First-principles data

Rb2IrO2F4 (space group C2/m) / r²SCAN / net magnetic moment μ: 0.0 μB/atom
Ti9O2N4 (space group P-3c1, No. 165), (11-23) surface, terminated by a half layer of O2N4, with 9 Ti beneath / r²SCAN / specific surface energy: 2.1 J/m^2
KLaPdO3 (space group C2/m, No. 12) / r²SCAN / potassium electric field gradient (V_zz): -0.94 ×10²¹ V/m² / EFG asymmetry parameter η at the K site: 0.08 / unsigned quadrupole coupling constant (QCC) of K: 1.37 MHz / highest NQR transition frequency for K: 0.683 MHz / lanthanum electric field gradient (V_zz): 5.47 ×10²¹ V/m² / EFG asymmetry parameter η at the La site: 0.96
Sr3Zn3In (space group Cmcm) / r²SCAN / calculated band gap E_g: 0.0 eV
InGaSb (In content 93.75%)–InAlSb (In content 18.75%) heterointerface (substrate: In0.5Al0.5Sb(110)) / HSE06+SOC / conduction band offset of In0.1875Al0.8125Sb with respect to In0.9375Ga0.0625Sb: 0.642 eV / calculated band gap of In0.1875Al0.8125Sb: 1.211 eV
K4MgBr6 (space group R-3c, No. 167) / r²SCAN+rVV10 / shear modulus μ: 11 GPa / Young modulus: 27 GPa
rock-salt CaO (space group Fm-3m) / r²SCAN / bulk modulus: 117 GPa; vs measured: bulk modulus 110 GPa (NaCl type)
BaCrO4 (barium chromate) (space group Cmcm, No. 63) / r²SCAN / shear modulus μ: 14.3 GPa / Young modulus: 38.8 GPa / Poisson's ratio (μ): 0.35 / theoretical density: 3.91 g cm⁻³ / incompressibility K: 43.2 GPa / universal anisotropy index (5G_V/G_R + K_V/K_R − 6): 10; vs measured: BaCrO4 (Pnma): bulk modulus 53.3 GPa (powder, synchrotron X-ray diffraction in a diamond-anvil cell with helium); BaCrO4 (phase not stated): density 4.498 g/cm³ (288 K, orthorhombic)
B8O (space group Pm, No. 6), at 300 K / r²SCAN / median mean free path (MFP) of heat-conducting phonons: 420 nm / median group velocity of heat-carrying phonons: 8.1 km s⁻¹ / thermal-conductivity-weighted median phonon lifetime: 39 ps
LaIrIn2Bi (space group P4/mmm, No. 123) / r²SCAN+rVV10 / interband part of Im ε(ω) at a photon energy of 0.5 eV: 27 / interband part of Im ε(ω) at a photon energy of 0.75 eV: 16 / interband part of Im ε(ω) at a photon energy of 1 eV: 13 / interband part of Im ε(ω) at a photon energy of 1.25 eV: 15 / interband part of Im ε(ω) at a photon energy of 1.5 eV: 13 / interband part of Im ε(ω) at a photon energy of 2 eV: 23
Zr2N2S (space group P63/mmc) / r²SCAN shifted to the HSE06 gap / calculated blueshift of the absorption onset from the bandgap: 1.89 eV / E_onset (direct absorption, α = 10/μm): 3.61 eV / 589 nm absorption coefficient due to k-conserving transitions: 0.00 per μm / η_max of an ideal 0.5 μm thick solar cell (direct transitions only): 1.0 %
HfGeO4 (hafnium germanate) (space group Cmmm, No. 65), +1% biaxial strain in the (001) plane / GGA-PBEsol / lowest zone-center optical phonon frequency (negative if imaginary): 139.5 1/cm
Zr3GeO8 (space group I-42m, No. 121) / DD-RSH-CAM with spin-orbit coupling / calculated E_g^dir − E_g (DD-RSH-CAM): 0.20 eV
CaSnO3 (space group C2/c) / HSE / calculated E_g (direct): 4.07 eV / calculated SOC-corrected band gap: 4.00 eV / calculated E_g^dir (with SOC): 4.07 eV; vs measured: CaSnO3 (Pnma): optical gap 4.44 eV (at an unstated temperature)
Cu9ZnGa2 (space group P4/mmm, No. 123) / LDA / DOS near E_F (about ±0.4 eV): 0.261 states/eV per atom
Na3Sc2(PO4)3 (space group Cc) / r²SCAN / formation energy relative to the convex hull: 0.0 meV/atom / cohesive energy: 5.66 eV per atom / theoretical density: 2.82 g cm⁻³; vs measured: Na3Sc2(PO4)3 (monoclinic): density 2.81 g/cm³